Crystal  Space group  System  Theory  Remark  Result  experiment
NaSbBr4  C2/c  -  r²SCAN+rVV10  -  convex hull distance ΔE_hull 19 meV/atom; cohesive energy 2.67 eV atom⁻¹; density 4.04 g/cm³; E_form (SOC) -1.016 eV atom⁻¹  -
VW  Fd-3m  -  DFT (LDA)  -  DOS near EF (about ±0.2 eV) 0.830 states/eV per atom; mean magnitude of the group velocity on the Fermi surface 5.518 10⁵ m/s; ΔE relative to Cmmm -14.60 meV/atom  -
Na2CeYSe4  P2/m  -  r²SCAN+rVV10  -  mh* along b 20 m0  -
LaRu2GeN  Cmcm  -  DFT-r2SCAN  -  real part of the dielectric constant at a wavelength of 633 nm 2.3; imaginary permittivity ε″ at 633 nm 22  -
beta-sodium disulphide  -  electrons  HSE06 with spin–orbit coupling  -  maximum S²σ/τ at 300 K 3.1 ×10¹⁰ W/(m K² s); maximum S²σ/τ at 600 K 8.2 ×10¹⁰ W/(m K² s)  -
alpha-quartz silicon(IV) oxide  P3221  lithium-aluminum pair (Li(i)–Al(Si))  DFT-r2SCAN  some electrons of Al_Si–Li_i(-2) may be the host's own  metastable (-/2-) double acceptor level above the valence band 6.25 eV  -
aluminum orthovanadate (AlVO4)  P-1  magnesium on the aluminum site (Mg(Al)), site 2i at 0.46 0.38 0.71, in the growth that favours it most  r²SCAN with HSE06 band edges  further charges may be stable  midgap formation energy 0.70 eV  -
LiBeInBr4  P21/m  -  r²SCAN+rVV10  -  CBM effective mass 1.00 m0  -
monoclinic W2InAgO8  P2/c  Tm dopant on an Ag site  r²SCAN with HSE06 band edges  further charges may be stable  luminescence band width at 300 K for capture of a hole by the defect with charge +1 0.56 eV  -
VCrFe2  Cmm2  -  DFT-r2SCAN  -  avg. Bader charge (V) 0.45 e; avg. Bader charge (Cr) -0.05 e; avg. Bader charge (Fe) -0.20 e  -
Ac2TiP2N6  R-3m  -  r²SCAN shifted to the HSE06 gap  -  calculated absorption onset energy minus bandgap 0.30 eV; photon energy at which the direct absorption coefficient reaches 10 μm⁻¹ 3.17 eV; direct optical absorption coefficient α at λ = 589 nm 0.00 per μm; limiting efficiency of a 0.5-micrometre-thick solar cell based on the direct absorption spectrum 11.5 %  -
Mg3Rh2  P4/mbm  -  DFT-r2SCAN  -  avg. Bader charge (Mg) 1.53 e; avg. Bader charge (Rh) -2.29 e  -
NaNiCo2F8  Cmmm  -  DFT-HSE06  -  calculated band gap 0.53 eV  -
Bi2YS4Cl  C2/m  at 1.5 GPa  DFT-r2SCAN  -  distance from S to its farthest first-shell neighbor 2.746 Å; volume change -3.520 %  -
MoPd  Pmma  +1.5% biaxial strain in the (100) plane  DFT-r2SCAN  -  average volume per atom 15.3 A^3/atom  -
MnFe3  P-6m2  -  DFT-r2SCAN  -  μ_Mn 3.57 μ_B  -
Ge3Sb4O12  I-43d  at 600 K  DFT-r2SCAN  -  median vg of heat-carrying phonons 2.3 km s⁻¹  -
MnZnGe  F-43m  -  DFT-r2SCAN  -  density 6.24 g/cm³; energy relative to competing phases 164 meV/atom; cohesive energy 2.81 eV atom⁻¹; N(EF) 0.26 per eV per atom  -
La2IrAu3Ga4  C222  -  DFT-PBEsol  -  unit-cell parameter a 6.139 Å; cell length b 6.141 Å; lattice parameter c 10.50 Å  -
AgPtCu2  P2/c  2 + 2 superlattice  mBEEF  -  calculated band gap 0.00 eV  -
iron(III) oxyfluoride (FeOF)  Pmn21  at 600 K  r²SCAN+U  -  κ_lat 3.7 W/mK; κ_lat without phonon-isotope scattering 3.7 W/mK; κL at 100 nm grain size 3.3 W/mK; phonon thermal diffusivity 1.1 mm²/s; isochoric heat capacity Cv 3.51 MJ/(m³ K); heat-capacity-weighted relative anharmonic linewidth (% of phonon frequency) 5.6  -
Cd4Te3Se  R3m  F on Te's site, site 3a at 0 0 0.94, in the growth that favours it most  r²SCAN+rVV10 with HSE06 band edges  -  midgap formation energy 1.01 eV  -
Fe3CrSn2(PO4)6  R3  -  r²SCAN+U  -  electron DOS effective mass 14 m0; electron effective density of states (Nc) at 300 K 1.4e+21 cm^-3; splitting between the lowest CB and the next like-spin CB 0.01 eV; absolute energy difference between the majority- and minority-spin conduction band edges 0.46 eV; mh 7.4 m0; hole density-of-states effective mass 6.0 m0  -
chalcopyrite copper iron disulfide  -  -  LAK  -  longitudinal sound velocity 5.31 km s⁻¹; speed of sound (shear) 2.63 km s⁻¹; Debye temperature (ΘD) 327 K  longitudinal speed of sound = 4.72 km/s (tetragonal chalcopyrite, ceramic, 300 K, ultrasonic 5 MHz transducer), transverse speed of sound = 2.536 km/s (tetragonal chalcopyrite, ceramic, 300 K, ultrasonic 5 MHz transducer), Debye temperature = 319 K (tetragonal chalcopyrite, ceramic, 300 K, from elastic constants, derived from ultrasonic sound velocities)
Sr3Mg3In2Ga  P-62m  on the lattice of Ca3Mg3In2Ga  DFT-PBEsol  doubtful  DOS near EF (about ±0.2 eV) 0.607 states/eV per atom  -
La2Pt3InSi4  P-4m2  -  DFT-r2SCAN  -  real part of the dielectric constant at a wavelength of 633 nm 4.1; imaginary permittivity ε″ at 633 nm 15  -
BaSr2S3  P-3m1  at 600 K  r²SCAN+rVV10  -  median mean free path of heat carriers 21 nm; median vg of heat-carrying phonons 2.4 km s⁻¹; median τ of heat-carrying phonons 8.8 ps  -
MgSbF5  Immm  -  DFT-r2SCAN  doubtful  CBM effective mass 0.84 m0  -
La3YSe6  R-3  calcium on the lanthanum site (CaLa)  the study of a defect (r²SCAN, against HSE06's band edges)  -  defect formation enthalpy at mid-gap EF under the growth conditions most favourable to the defect 0.19 eV  -
NaIrF5  C2/c  -  DFT-r2SCAN  -  average volume per atom 14.7 A^3/atom  -
ZrPtCuZn  F-43m  -  DFT-r2SCAN  -  unscreened free-electron (Drude) plasma energy 4.64 eV; lowest plasmon energy 13.93 eV; localized surface plasmon resonance quality factor −ε1/ε2 at 633 nm 0.03; solar energy absorption of an opaque layer 45 %; visible light transmittance of a 10 nm film 39 %; average interband contribution to Im(ε) in the 800–2500 nm range 30  -
Ca4Ga2Al  R-3m  -  DFT-PBEsol  -  calculated band gap 0.00 eV  -